Calculated properties

Calculations on Hf₃ZrAl₈ intermetallic (R3m, rhombohedral) with r2SCAN yield an energy above hull of 5 meV/atom, a cohesive energy of 4.99 eV/atom, a states at Fermi level of 0.22 per eV per atom, an unenhanced Sommerfeld coefficient of 6.2 mJ/(mol K²), a density of 6.77 g/cm³ and a formation energy with spin-orbit coupling of -0.531 eV/atom. With r2SCAN, we obtain for the strontium palladium germanide SrPd₂Ge₂ (I4/mmm, tetragonal) an isochoric heat capacity (50 K) of 52.5 J/(mol K), an isochoric heat capacity (100 K) of 94.0 J/(mol K), an isochoric heat capacity (200 K) of 115.5 J/(mol K), an isochoric heat capacity (298 K) of 120.5 J/(mol K), an isochoric heat capacity (600 K) of 123.5 J/(mol K) and an isochoric heat capacity (1000 K) of 124.5 J/(mol K). Calculations on Mg4Pd3In8 (P-4m2) with r2SCAN yield an energy above hull of 64 meV/atom, a cohesive energy of 2.86 eV/atom, a states at Fermi level of 0.36 per eV per atom, an unenhanced Sommerfeld coefficient of 12.6 mJ/(mol K²) and a density of 6.84 g/cm³. Calculations on a (100) slab of zirconium niobium antimonide ZrNbSb (Pnma, orthorhombic) (7.3 Å film) with PBEsol+DMFT yield an electronic heat capacity coefficient γ of 6.756 mJ/(mol K²). With r²SCAN+U, we obtain for the bismuth copper nickel oxide BiCu₃Ni₄O₁₂ (Im3̄, cubic) an energy above hull of 56 meV/atom, a states at Fermi level of 0.18 per eV per atom, an unenhanced Sommerfeld coefficient of 8.4 mJ/(mol K²), a density of 7.25 g/cm³ and a formation energy with spin-orbit coupling of -0.841 eV/atom. Calculations on BaZrO3 (R-3c) with r2SCAN yield an isochoric heat capacity (50 K) of 24.5 J/(mol K), an isochoric heat capacity (100 K) of 55.5 J/(mol K), an isochoric heat capacity (200 K) of 89.0 J/(mol K), an isochoric heat capacity (298 K) of 104.0 J/(mol K), an isochoric heat capacity (600 K) of 118.5 J/(mol K) and an isochoric heat capacity (1000 K) of 122.5 J/(mol K). Experimentally, BaZrO3 (Pm-3m) has a heat capacity of 101.7 J/(mol K) (powder, 298.15 K, drop calorimetry). Calculations on the strontium palladium fluoride SrPdF₅ (Immm, orthorhombic) (on the lattice of CaPdF5) with PBEsol+DMFT yield an electronic heat capacity coefficient γ of 11.865 mJ/(mol K²). With r2SCAN, we obtain for Ca3Pd4Ge4 (Immm) a vibrational entropy (50 K) of 52 J/(mol K), a vibrational entropy (100 K) of 155 J/(mol K), a vibrational entropy (200 K) of 311 J/(mol K), a vibrational entropy (298 K) of 414 J/(mol K), a vibrational entropy (600 K) of 602 J/(mol K) and a vibrational entropy (1000 K) of 740 J/(mol K). With r2SCAN, we obtain for CaB₂C₂ (I4/mcm, tetragonal) a vibrational entropy (50 K) of 1.0 J/(mol K), a vibrational entropy (100 K) of 9.0 J/(mol K), a vibrational entropy (200 K) of 32.5 J/(mol K), a vibrational entropy (298 K) of 55.5 J/(mol K), a vibrational entropy (600 K) of 115.0 J/(mol K) and a vibrational entropy (1000 K) of 170.5 J/(mol K). Calculations on the europium zinc germanide EuZn₂Ge₂ (P4/nmm, tetragonal) with r2SCAN yield an isochoric heat capacity (50 K) of 51.5 J/(mol K), an isochoric heat capacity (100 K) of 92.5 J/(mol K), an isochoric heat capacity (200 K) of 115.0 J/(mol K), an isochoric heat capacity (298 K) of 120.0 J/(mol K), an isochoric heat capacity (600 K) of 123.5 J/(mol K) and an isochoric heat capacity (1000 K) of 124.5 J/(mol K). With PET-OMAD-S (machine-learned potential), we obtain for MgTiCu₂ intermetallic (Fm3̄m, cubic) a lowest optical phonon at the zone centre (negative if imaginary) of 116.2 cm⁻¹, a mean linear thermal expansion coefficient at 300 K of 14.57 10⁻⁶/K, a mean Grüneisen parameter at 300 K of 1.732, a heat capacity at constant pressure at 300 K of 94.64 J/(mol K) and an entropy at 298.15 K of 126.84 J/(mol K). Calculations on CoSbTe (P2₁/c, monoclinic) with PBEsol+DMFT yield an electronic heat capacity coefficient γ of 2.538 mJ/(mol K²). Calculations on the molybdenum phosphide MoP (P6̄m2, hexagonal) with r2SCAN yield an electron phonon coupling lambda of 0.28, a three lowest branches share of lambda of 68 %, a superconducting temperature of 0.00 K, a superconducting temperature anisotropic of 0.00 K, a Sommerfeld coefficient with phonon enhancement of 2.2 mJ/(K² mol of formula units) and a states of both spins at Fermi level of 0.37 per eV per atom. As measured, it has a Sommerfeld coefficient of 2.38 mJ/(mol K²) (from the heat capacity, on a single crystal). With PET-OMAD-S (machine-learned potential), we obtain for VMo2N3 (R32) a mean linear thermal expansion coefficient at 300 K of 6.233 10⁻⁶/K, a mean Grüneisen parameter at 300 K of 1.822, a heat capacity at constant pressure at 300 K of 115.02 J/(mol K) and an entropy at 298.15 K of 96.48 J/(mol K). Calculations on amorphous Hf80Al15Zr5 oxynitride with 27% N with r²SCAN+rVV10 (remark: a learned potential made the glass) yield a vibrational entropy at 300 K of 2.35 k_B per atom and a zero-point energy of 70.8 meV/atom. Calculations on GaTe (R3m) with r²SCAN+rVV10 yield a vibrational entropy (50 K) of 13.4 J/(mol K), a vibrational entropy (100 K) of 33.2 J/(mol K), a vibrational entropy (200 K) of 61.8 J/(mol K), a vibrational entropy (298 K) of 80.4 J/(mol K), a vibrational entropy (600 K) of 114.6 J/(mol K) and a vibrational entropy (1000 K) of 139.8 J/(mol K). In experiments on GaTe (C2/m), the standard entropy is 85.4 J/(mol K) (298 K, calorimetry). With r2SCAN, we obtain for the cesium sodium cerium fluoride Cs₄Na₃CeF₁₂ (Im3̄m, cubic) an energy above hull of 61 meV/atom, a cohesive energy of 4.08 eV/atom, a states at Fermi level of 0.60 per eV per atom, an unenhanced Sommerfeld coefficient of 28.4 mJ/(mol K²) and a density of 4.31 g/cm³. Calculations on MnCo₅ intermetallic (C2/m, monoclinic) with r2SCAN yield an energy above hull of 2 meV/atom, a cohesive energy of 4.55 eV/atom, a states at Fermi level of 0.79 per eV per atom, an unenhanced Sommerfeld coefficient of 11.22 mJ/(mol K²) and a density of 8.51 g/cm³. With r2SCAN, we obtain for YScAu₆ intermetallic (Pmm2, orthorhombic) an energy above hull of 13 meV/atom, a cohesive energy of 4.30 eV/atom, a states at Fermi level of 0.37 per eV per atom, an unenhanced Sommerfeld coefficient of 6.88 mJ/(mol K²), a density of 14.45 g/cm³ and a formation energy with spin-orbit coupling of -0.720 eV/atom. Calculations on amorphous Si88Zr12 oxide with r²SCAN+rVV10 (remark: a learned potential made the glass) yield a vibrational entropy at 300 K of 1.80 k_B per atom and a zero-point energy of 100 meV/atom. Calculations on the hafnium cobalt phosphide HfCo₄P₂ (P4₂/mnm, tetragonal) with r2SCAN yield an energy above hull of 66 meV/atom, a cohesive energy of 5.23 eV/atom, a states at Fermi level of 0.53 per eV per atom, an unenhanced Sommerfeld coefficient of 8.68 mJ/(mol K²), a density of 9.55 g/cm³ and a formation energy with spin-orbit coupling of -0.650 eV/atom. Calculations on Ca₅Al intermetallic (Pnma, orthorhombic) with r2SCAN yield an energy above hull of 39 meV/atom, a cohesive energy of 2.41 eV/atom, a states at Fermi level of 0.66 per eV per atom, an unenhanced Sommerfeld coefficient of 9.36 mJ/(mol K²) and a density of 1.64 g/cm³. With PBEsol+DMFT, we obtain for CrFe2Ir9 (P-3m1) an electronic heat capacity coefficient γ of 45.84 mJ/(mol K²). Calculations on FeIr2Pd (R-3m) with PBEsol+DMFT yield an electronic heat capacity coefficient γ of 29.156 mJ/(mol K²). With r2SCAN, we obtain for the zirconium iron nitride Zr₃Fe₃N (Fd3̄m, cubic) an energy above hull of 21 meV/atom, a cohesive energy of 5.80 eV/atom, a states at Fermi level of 0.81 per eV per atom, an unenhanced Sommerfeld coefficient of 13.37 mJ/(mol K²) and a density of 7.19 g/cm³. With PET-OMAD-S (machine-learned potential), we obtain for YSi (P21/m) a mean linear thermal expansion coefficient at 300 K of 8.990 10⁻⁶/K, a mean Grüneisen parameter at 300 K of 1.327, a heat capacity at constant pressure at 300 K of 45.96 J/(mol K) and an entropy at 298.15 K of 55.92 J/(mol K). With r²SCAN+rVV10, we obtain for KYbGeSe₄ (P2₁, monoclinic) an energy above hull of 16 meV/atom, a cohesive energy of 3.76 eV/atom, a states at Fermi level of 0.41 per eV per atom, an unenhanced Sommerfeld coefficient of 6.72 mJ/(mol K²), a density of 5.13 g/cm³ and a formation energy with spin-orbit coupling of -1.194 eV/atom. With r²SCAN+U, harmonic, we obtain for the lithium copper oxide LiCuO₂ (I4₁/amd, tetragonal) a ratio of the lowest phonon gap's upper edge to its lower (1 if there is no gap) by r2SCAN+U of 1, a zero-point energy by r2SCAN+U of 67.7 meV per atom, a vibrational entropy at 298 K by r2SCAN+U of 64.0 J/(mol K) and a harmonic heat capacity per volume at 298 K by r2SCAN+U of 3.81 MJ/(m³·K). With r2SCAN, we obtain for IrPd₂Al₂ intermetallic (Cmmm, orthorhombic) an energy above hull of 60 meV/atom, a cohesive energy of 5.35 eV/atom, a states at Fermi level of 0.16 per eV per atom, an unenhanced Sommerfeld coefficient of 1.90 mJ/(mol K²), a density of 10.55 g/cm³ and a formation energy with spin-orbit coupling of -0.838 eV/atom. With r2SCAN, we obtain for the vanadium zinc gallium nitride V₄ZnGaN₂ (P6̄m2, hexagonal) an energy above hull of 36 meV/atom, a cohesive energy of 4.88 eV/atom, a states at Fermi level of 0.49 per eV per atom, an unenhanced Sommerfeld coefficient of 9.28 mJ/(mol K²) and a density of 6.56 g/cm³. Calculations on Zr3TlS (Cmcm) with r2SCAN yield an energy above hull of 9 meV/atom, a cohesive energy of 5.29 eV/atom, a states at Fermi level of 0.65 per eV per atom, an unenhanced Sommerfeld coefficient of 7.65 mJ/(mol K²), a density of 7.98 g/cm³ and a formation energy with spin-orbit coupling of -0.890 eV/atom. Calculations on the praseodymium platinum antimonide PrPtSb (P6₃mc, hexagonal) with r2SCAN (remark: 4f levels left out) yield an energy above hull of 11 meV/atom, a states at Fermi level of 0.26 per eV per atom, an unenhanced Sommerfeld coefficient of 1.80 mJ/(mol K²), a density of 10.2 g/cm³ and a formation energy with spin-orbit coupling of -1.239 eV/atom.